{"compound": "triclinic WReS4", "space_group": "P-1", "method": "HSE06+D3(BJ)", "theoretical band gap [eV]": 0.44}
{"compound": "monoclinic V6Al2Sn", "space_group": "C2/m", "method": "r²SCAN", "V–V nearest-neighbor distance [Å]": 2.59, "dNN(V–Al) [Å]": 2.65, "dNN(V–Sn) [Å]": 2.72}
{"compound": "pyrochlore Pr2Ru2O7", "method": "r²SCAN", "volume per atom [Å³ per atom]": 12.9}
{"compound": "monoclinic CsAgP2O6", "space_group": "P21/c", "method": "r²SCAN", "CBM effective mass [m₀]": 0.54}
{"compound": "monoclinic Sr2Ru2CP2", "space_group": "C2/m", "method": "r²SCAN", "interband ε2 averaged over 800–2500 nm": 16}
{"compound": "Au3AlSn", "space_group": "C2/m", "method": "r²SCAN", "interband contribution to ε2 at 3 eV": 8.4, "interband contribution to ε2 at 5 eV": 4.3}
{"compound": "orthorhombic TiCuPt3Al", "space_group": "Amm2", "method": "r²SCAN", "density [g/cm³]": 13.66, "nearest-neighbor distance averaged over all atoms [Å]": 2.590, "cell length a [Å]": 4.433, "length of lattice vector b [Å]": 4.508, "length of lattice vector c [Å]": 8.807, "mean distance d_avg of the 14 nearest atoms from the Pt site [Å]": 2.864}
{"compound": "Pd9In2Ga", "space_group": "P4/mmm", "method": "r²SCAN", "dNN(Pd–Ga) [Å]": 2.72, "Pd–Pd nearest-neighbor distance [Å]": 2.72, "dNN(Pd–In) [Å]": 2.82}
{"compound": "tetragonal Ca2Ir3AgGe4", "space_group": "P-4m2", "method": "r²SCAN", "4p-projected electron count per Ge site in the occupied bands": 3.0, "Ge 4p-band center vs. EF (occupied states) [eV]": -3.82}
{"compound": "tetragonal Zn2GeS4", "space_group": "I-4", "method": "r²SCAN", "theoretical lowest direct bandgap [eV]": 2.42}
{"compound": "orthorhombic Sr3Mo2Al3", "space_group": "Cmcm", "method": "r²SCAN", "maximum local magnetic moment [Bohr magnetons]": 1.70, "magnetization [T]": 0.00, "unsigned degree of spin polarisation at EF [%]": 0.00, "energy advantage of parallel spin alignment over the best alternative arrangement [meV per magnetic atom]": -33}
{"compound": "Ca3CrN3", "space_group": "Cmcm", "method": "HSE", "max. abs. magnetic moment per Cr atom (within atomic spheres) [Bohr magnetons]": 0.80}
{"compound": "tetragonal Cs2CuH5", "space_group": "I4mm", "method": "r²SCAN", "energy above hull (E_hull) [meV/atom]": 64, "cohesive energy [eV atom⁻¹]": 2.22, "density [g/cm³]": 3.19}
{"compound": "rhombohedral Li3Cr3TiO8", "space_group": "R-3m", "method": "HSE", "theoretical band gap [eV]": 4.02}
{"compound": "SrS3", "space_group": "P-421m", "system": "(100) surface, 10.0 Å film", "method": "GGA-PBEsol", "surface energy per unit area [J m-2]": 0.43}
{"compound": "tetragonal Sc2Rh2Au", "space_group": "P4/mbm", "method": "r²SCAN", "3d-projected local density of states at the Fermi level per eV per scandium atom": 0.44, "4d-projected local density of states at the Fermi level per eV per rhodium atom": 0.41, "5d-projected local density of states at the Fermi level per eV per gold atom": 0.12}
{"compound": "YFe3", "space_group": "R-3m", "expt.": "ordered moment 1.77 μB (polycrystal, for Fe, 2 K, mean over Fe sites)", "method": "BLYP", "Y spin magnetic moment ms [Bohr magnetons]": 0.29, "Fe spin magnetic moment ms [Bohr magnetons]": 2.28}
{"compound": "orthorhombic RbGe2Br5", "space_group": "Cmcm", "method": "r²SCAN+rVV10", "volume per atom [Å³ per atom]": 31.2}
{"compound": "monoclinic La3Pd2Zn4", "space_group": "C2/m", "method": "r²SCAN", "unscreened plasma energy of the conduction electrons [eV]": 3.85, "unscreened plasma energy (minimum over polarisation directions) [eV]": 3.28, "lowest plasmon excitation energy [eV]": 11.76, "−Re(ε)/Im(ε) at a wavelength of 633 nm": 1.3, "fraction of incident sunlight absorbed by an opaque specimen [%]": 32, "visible light transmittance of a 10 nm film [%]": 43}
{"compound": "TiMnPt2Ga2", "space_group": "P-3m1", "method": "r²SCAN", "interband contribution to ε2 at 0.5 eV": 53, "interband contribution to ε2 at 0.75 eV": 37, "interband contribution to ε2 at 1 eV": 37, "interband contribution to ε2 at 1.25 eV": 25, "interband contribution to ε2 at 1.5 eV": 17, "interband contribution to ε2 at 2 eV": 17}
{"compound": "orthorhombic Mg2(PO4)Cl", "space_group": "Pna21", "method": "r²SCAN", "heat of formation [eV atom⁻¹]": -2.72}
{"compound": "Ba2ZnSi2S7", "space_group": "C2/c", "method": "r²SCAN+rVV10", "volume per atom [Å³ per atom]": 25.1}
{"compound": "TiSi3Ge4", "space_group": "Pm", "method": "HSE", "volume per atom [Å³ per atom]": 20.3}
{"compound": "hexagonal ZrTiZn6", "space_group": "P-6m2", "method": "r²SCAN", "4d-projected local density of states at the Fermi level per eV per zirconium atom": 1.13, "3d-projected local density of states at the Fermi level per eV per titanium atom": 1.81, "3d-projected local density of states at the Fermi level per eV per zinc atom": 0.017}
{"compound": "InTeBr", "space_group": "P21/c", "method": "r²SCAN+rVV10", "CBM effective mass [m₀]": 0.63}
{"compound": "monoclinic Zn2MnWO6", "space_group": "P21/c", "method": "r²SCAN+U", "magnitude of the Mn quadrupole coupling constant [MHz]": 51.3, "Mn NQR frequency ν_NQR (highest line) [MHz]": 14.1, "principal EFG component Vzz at the W site [×10²¹ V/m²]": 26.3, "ηQ(W)": 0.36}
{"compound": "tetragonal Y2Ni4CuAs3", "space_group": "P-4m2", "method": "r²SCAN", "4s-projected electron count per As site in the occupied bands": 1.6, "As 4s-band center vs. EF (occupied states) [eV]": -12.27, "4p-projected electron count per As site in the occupied bands": 3.9, "As 4p-band center vs. EF (occupied states) [eV]": -4.53}
{"compound": "monoclinic Fe2P2O7", "space_group": "P21/c", "method": "r²SCAN+U", "energy above hull (E_hull) [meV/atom]": 0.0, "density [g/cm³]": 3.81}
{"compound": "cubic PrIrTe", "space_group": "F-43m", "method": "HSE", "remark": "4f levels left out", "theoretical band gap [eV]": 0.32}
{"compound": "YRhIn4Ga", "space_group": "P4/mmm", "method": "r²SCAN", "unscreened plasma energy of the conduction electrons [eV]": 5.06, "unscreened plasma energy (minimum over polarisation directions) [eV]": 4.26, "lowest plasmon excitation energy [eV]": 12.66, "−Re(ε)/Im(ε) at a wavelength of 633 nm": 0.17, "fraction of incident sunlight absorbed by an opaque specimen [%]": 37, "visible light transmittance of a 10 nm film [%]": 18}
{"compound": "α-Na3AlH6", "system": "electrons in the conduction band", "method": "HSE06+SOC", "Seebeck coefficient at 600 K and a carrier concentration of 1e+18 cm⁻³ [uV/K]": -474, "Seebeck coefficient at 600 K and a carrier concentration of 1e+19 cm⁻³ [uV/K]": -280, "Seebeck coefficient at 600 K and a carrier concentration of 1e+20 cm⁻³ [uV/K]": -112}
{"compound": "Ag4Pd4Ge", "space_group": "I4/mmm", "system": "on the lattice of Cu4Ag4Ge", "method": "BLYP", "remark": "doubtful", "DOS near EF (about ±0.2 eV) [states/eV per atom]": 0.380}